First-principles data

r2SCAN+rVV10 predicts that Cs3Sr2SnBr9 (P-3m1) has a calculated minimum direct energy gap of 3.78 eV and a calculated E_g^SOC of 3.55 eV.

HSE06 gives Ca2WO5 (P2_1/c) a calculated minimum direct energy gap of 4.24 eV.

HSE06 predicts that SrCu2SiS4 (I-42m) has a calculated minimum direct energy gap of 2.54 eV and a calculated E_g^SOC of 2.54 eV. In the lab, SrCu2SiS4 (P31) shows a smallest direct gap of 3.4 eV (powder, diffuse reflectance). In the lab, SrCu2SiS4 (P3121) shows a band gap of 3.04 eV (powder, 295 K, diffuse reflectance).

HSE06 gives C6H13CdNO9 (P21) a calculated minimum direct energy gap of 6.46 eV and a calculated E_g^SOC of 6.39 eV.

HSE06 predicts that NiRh2F11 (Iba2) has a calculated minimum direct energy gap of 0.38 eV.

r2SCAN gives CdIr2F12 (C2/c) a calculated minimum direct energy gap of 0.51 eV and a calculated E_g^SOC of 0.57 eV.

HSE06 predicts that Ba3Y2Ir2O12 (Pn-3m) has a calculated minimum direct energy gap of 1.46 eV.

HSE06 predicts that K2MgPuO6 (Fm-3m) has a calculated minimum direct energy gap of 2.21 eV, a calculated E_g^SOC of 1.85 eV and a calculated E_g^dir (with SOC) of 1.86 eV.

r2SCAN+rVV10 predicts that Cu2MgBr4 (I-42m) has a calculated minimum direct energy gap of 1.88 eV.

HSE06 predicts that SbP5 (Cm) has a calculated minimum direct energy gap of 1.27 eV, a calculated E_g^SOC of 1.03 eV and a calculated E_g^dir (with SOC) of 1.26 eV.

r2SCAN+U gives honeycomb-ordered Na3Ni2SbO6 a calculated minimum direct energy gap of 3.21 eV.

HSE06 gives double perovskite Sr2YBiO6 a calculated minimum direct energy gap of 4.03 eV, a calculated E_g^SOC of 3.85 eV and a calculated E_g^dir (with SOC) of 4.07 eV.

HSE06 predicts that Ta2RuPtSn2 (I-42d) has a calculated minimum direct energy gap of 1.56 eV, a calculated E_g^SOC of 1.39 eV and a calculated E_g^dir (with SOC) of 1.50 eV.

r2SCAN gives HoCuO3 (Pbcm) (remark: 4f levels left out) a calculated minimum direct energy gap of 1.54 eV.

HSEsol predicts that Li2Zr2IrPtAlSn (R3m) has a calculated minimum direct energy gap of 1.96 eV, a calculated E_g^SOC of 1.93 eV, a density ρ of 9.52 g/cm3 and a formation energy ΔE_cp relative to the most competing phases of 3 meV/atom.

HSE06 predicts that Cs2KTl3Br6 (C2/m) has a calculated minimum direct energy gap of 4.25 eV, a calculated E_g^SOC of 3.87 eV and a calculated E_g^dir (with SOC) of 3.97 eV.

r2SCANh gives hexagonal La2O3 a calculated minimum direct energy gap of 5.16 eV. Measurements on La2O3 (C-form, Ia-3) find an optical gap of 5.6 eV (film, onset of strong absorption, UV absorption edge).

HSE06 gives LaCO (C2/m) a calculated minimum direct energy gap of 4.42 eV and a calculated E_g^SOC of 4.42 eV.

HSE06 predicts that SrHoInBr6 (P-31c) (remark: 4f levels left out) has a calculated minimum direct energy gap of 4.04 eV.

HSE06 gives RhV4S8 (P-1) a calculated minimum direct energy gap of 1.02 eV.

HSE06 gives cubic Sr2NiIrO6 a calculated minimum direct energy gap of 1.89 eV.

r2SCAN gives Zn3AlPS3 (R3m) a calculated minimum direct energy gap of 2.50 eV.

HSE06 gives LiBa2BiSe (P6_3/mmc) a calculated minimum direct energy gap of 1.90 eV and a calculated E_g^SOC of 0.71 eV.

r2SCAN+U gives CuZrF6 (I4/mmm) a calculated minimum direct energy gap of 3.04 eV.